CoPtRh (space group C2/m, No. 12)
functional: r2SCAN meta-GGA
avg. Bader vol. (Co): 9.9 Å3
avg. Bader vol. (Rh): 14.3 Å3
avg. Bader vol. (Pt): 16.5 Å3

BaHNSr (space group Cm, No. 8), (010) plane strained biaxially by -2%
functional: r2SCAN meta-GGA
elastic strain energy: 4.443 meV/atom
mean in-plane stress σ_∥ (positive = tensile): -1.542 GPa

Cr2GaN MAX phase, j: 0.5, double counting: fixed, bands: r2scan, kelvin: 600
functional: r2SCAN+DMFT at 600 K with J = 0.5 eV and a fixed double counting
proportion of states on the magnetic ions at the poorer edge of the DMFT band gap, defined as 0 if the gap is absent or set by a broad band: 0.00 %

GeSi4Sn (space group P3m1, No. 156), at p = 4 GPa
functional: optB88-vdW
remark: doubtful: the gap is so narrow that the bands may be crossed or inverted
theoretical bandgap energy: 0.12 eV

PdTi2W (space group P4/mmm, No. 123)
functional: Eliashberg theory (on r2SCAN's linear response, with PBEsol's spin-orbit correction)
λ_ep⟨(ħω)²⟩ in r²SCAN, including any correction for spin–orbit coupling: 198 meV²
logarithmic average phonon frequency ω_log: 18.5 meV

chalcopyrite zinc germanium nitride, 600 K
functional: r2SCAN meta-GGA
lattice component of thermal conductivity (κ_l): 28 W/(m·K)
isotopically pure κ_ph: 29 W/(m·K)
lattice contribution to the thermal conductivity with 100 nm grains: 13 W/(m·K)
phonon thermal diffusivity: 8.4 mm²/s
isochoric volumetric heat capacity: 3.30 MJ/(m³ K)
heat-capacity-weighted anharmonic phonon linewidth as a percentage of frequency: 1.5

Ru2Zn6Ga (space group C2/m)
functional: r2SCAN meta-GGA
elastic constant C11: 194 GPa
elastic constant C12: 108 GPa
elastic constant C13: 89.6 GPa
elastic constant C22: 169 GPa
elastic constant C23: 146 GPa
elastic constant C33: 188 GPa

B2Li2Se5 (space group C2/c, No. 15)
functional: r2SCAN meta-GGA
occupation n_2p per B atom: 2.4
occupation n_4p per Se atom: 4.4
normalized first moment of the occupied Se 4p projected density of states about the VBM: -2.80 eV

Al4O12Sb2Sr (space group I4/m, No. 87)
functional: r2SCAN meta-GGA
occupation n_3p per Al atom: 0.7
normalized first moment of the occupied Al 3p projected density of states about the VBM: -3.78 eV
occupation n_5s per Sb atom: 0.7
normalized first moment of the occupied Sb 5s projected density of states about the VBM: -8.06 eV
occupation n_5p per Sb atom: 1.1
normalized first moment of the occupied Sb 5p projected density of states about the VBM: -4.69 eV

calcium ferrite-type CaAl2O4 (space group Pnma), pH: 7
functional: a Pourbaix diagram (r2SCAN, with tabulated energies of ions and oxides)
ΔG_pbx (pH 7, 1.23 V): 0.21 eV per atom
proportion of atoms other than O and H forming aqueous or gaseous species at 1.23 V and pH 7: 33 %

Cl8CoNa6 (space group R-3m, No. 166)
functional: r2SCAN+U
electron DOS mass m_de: 20 m_e
N_C (300 K): 2.2e+21 per cm³
spacing of the two lowest conduction bands in the spin channel of the CBM: 0.60 eV
hole effective mass m_h*: 4.5 m_e
density of states effective mass of holes: 4.7 m_e
hole effective density of states (Nv) at 300 K: 2.6e+20 per cm³

InMg2SnSr (space group I4mm, No. 107)
functional: r2SCAN meta-GGA
ε_2^inter(3 eV): 16
ε_2^inter(5 eV): 4.2

AgTa3 (space group Cmmm, No. 65)
functional: r2SCAN meta-GGA
L*: 82
CIELAB a* (+ red, − green): 2
CIELAB b*: 9
CIE 1976 a,b chroma: 9

BGa4P5 (space group R3m, No. 160)
functional: HISS
theoretical bandgap energy: 1.83 eV

rutile GeO2 (space group P42/mnm), Al on Ge's site next to N on O's site
functional: r2SCAN meta-GGA
binding energy (positive means attraction) for (Al_{Ge}–N_{O})′ from Al_{Ge}′ + N_{O}^{×}: -0.22 eV
binding energy (positive means attraction) for (Al_{Ge}–N_{O})′′ from Al_{Ge}′ + N_{O}′: -0.99 eV

InAl3N4 (space group Pm), +2% biaxial strain in the (010) plane
functional: r2SCAN meta-GGA
volume per atom: 11.9 Å^3/atom

CaFeOSe(013) slab (space group Pnma, No. 62), O termination above Fe
functional: r2SCAN meta-GGA
E_surf: 0.47 J/m^2

hexagonal Pt3Zr
functional: r2SCAN+SOC
remark: The undoped crystal's own electrons and holes change the coefficient by 10 μV/K or more up to 10²⁰ per cm³ at 300 K, up to 10²¹ at 600 K and up to 10²¹ at 900 K, and the second set's often at heavier doping and lower temperature too. Those values, of which some even have their sign reversed, hang on the overlap, and on giving electrons and holes the same relaxation time. HSE06 gives these bands no gap
intrinsic carrier concentration n_i at T = 300 K: 5.2e+20 per cm³
intrinsic carrier concentration n_i at T = 600 K: 5.6e+20 per cm³
intrinsic carrier concentration n_i at T = 900 K: 6.6e+20 per cm³

Al2BaSi2 (space group I4/mmm, No. 139)
functional: r2SCAN meta-GGA
avg. Bader vol. (Ba): 25.5 Å3
avg. Bader vol. (Al): 14.2 Å3
avg. Bader vol. (Si): 28.9 Å3

glassy 88Ta2O5-12Lu2O3 (mol%)
functional: r2SCAN+rVV10
remark: a learned potential made the glass
density: 7.812 g/cm³
Young's modulus: 97.322 GPa
average coordination number of the cations: 5.828
bond length (mean): 2.005 Å
energy of formation: -3.105 eV per atom

CuNi3Pt4 (space group Pmma, No. 51)
functional: r2SCAN meta-GGA
ρλ along the worst axis: 11.1 ×10⁻¹⁶ Ω m²
charge-current spin polarization P_j: 54 %

ZrTiGe2Sb2 (space group P4mm)
functional: r2SCAN meta-GGA
abs(C_Q) for Ti: 11.7 MHz
highest ν_NQR(Ti): 2.50 MHz
V_zz at the Ge nucleus: -15.2 ×10²¹ V/m²
Ge quadrupolar asymmetry parameter η_Q: 0.06
abs(C_Q) for Ge: 72.0 MHz
highest ν_NQR(Ge): 12.0 MHz

O2SSr2TeZn2 (space group P3m1, No. 156)
functional: r2SCAN meta-GGA
electron DOS mass m_de: 0.32 m_e
N_C (300 K): 4.5e+18 per cm³
E_CB2 − E_CB1: 1.72 eV
hole effective mass m_h*: 0.64 m_e
density of states effective mass of holes: 2.1 m_e
hole effective density of states (Nv) at 300 K: 7.4e+19 per cm³

Ce5NaS8 (space group I-4, No. 82)
functional: r2SCAN meta-GGA
splitting between the top valence band and the next same-spin band: 0.00 eV
energy separation between the spin-up and spin-down valence-band maxima: 0.04 eV